First-principles data

When K2Be2Si6O15 (Cmc21, no. 36) is calculated with r²SCAN, the volume is 13.3 Å³ per atom. Experiment gives it a volume of 13.21 Å³/atom (diffraction).
We ran r²SCAN on Ti6InBi (Amm2, no. 38) and found that its ρλ along the worst axis is 51.4 ×10⁻¹⁶ Ω m².
We ran r2SCAN+rVV10 on SrAs2Se4 (P1) and found that its energy above hull (E_hull) is 72 meV/atom, its energy of cohesion is 3.40 eV per atom and its density ρ is 4.60 g/cm^3.
When electron carriers in Ga4AsP3 (P-43m, no. 215) is calculated with PBEsol on HSE06 bands, the DOS effective mass including valley degeneracy at room temperature is 0.32 m0, the effective DOS N_eff (T = 300 K) is 0.46 ×10¹⁹ per cm³, the modelled thermopower at room temperature for a carrier density of 1 × 10¹⁸ cm⁻³ is -290 μV K⁻¹, the modeled maximum power factor at room temperature is 9.0 μW/(cm K²), the electronic contribution to the dielectric constant is 9.70 and the static relative permittivity is 11.8.
When HgCdS2 (P3m1, no. 156) is calculated with Boltzmann equation in r2SCAN, the fraction of the phonon thermal conductivity carried by interband tunneling at room temperature (r2SCAN BTE) is 5.00 %, the κ_ph anisotropy ratio (max/min, 300 K, r2SCAN-BTE) is 1.53, the smallest eigenvalue of the κ_L tensor at room temperature (r2SCAN-BTE) is 1.33 W m-1 K-1, the r2SCAN BTE mode-averaged phonon linewidth normalized by frequency at room temperature is 4.50 %, the BTE-calculated mean phonon thermal conductivity κ_ph at room temperature using the r²SCAN functional is 1.80 W m-1 K-1 and the r²SCAN κ_l,avg at room temperature and grain size d = 20 nm is 1 W m-1 K-1.
When the neutral F vacancy (VF) (site 3 of 3) in AgSnF6 (P-1, no. 2) (cell size N_atoms = 32) is calculated with BEEF-vdW, the DOS near E_F (about ±0.4 eV) is 0.462 states/eV per atom.
We ran M08-SO on FrBiN2 (Fd-3m, no. 227) (in the FrNbN2 lattice) and found that its calculated smallest direct gap is 2.492 eV.
We ran r2SCAN+rVV10 on Co(CH4N2S)2(SCN)2 (P-1) and found that its effective hole mass along a direction 9° from the a axis is 2.5 m0, its m_h* (11° from c*) is 6.0 m0 and its m_h* (12° from b*) is 25 m0.
We ran r2SCAN with HSE06 band edges on a substitutional Cl impurity at the O site (ClO) in Sr2Hf3O8 (C2/m, no. 12) (4i site at (0.4, 0, 0.54), under the growth conditions most favorable for the defect) (remark: further charges may be stable) and found that its energy of defect formation with the Fermi level at the gap centre is -0.40 eV.
When CuPtCl5 (C2/c, no. 15) is calculated with r2SCAN+rVV10, the total magnetic moment per atom is 0.06 μB/atom.
When Ni3Cd (I4/mmm, no. 139) (in the Ni3Ga lattice) is calculated with WC, the calculated energy gap is 0.00 eV.
We ran PBEsol on TaWSi3C5 (P3m1) and found that its volume is 11.5 Å³ per atom.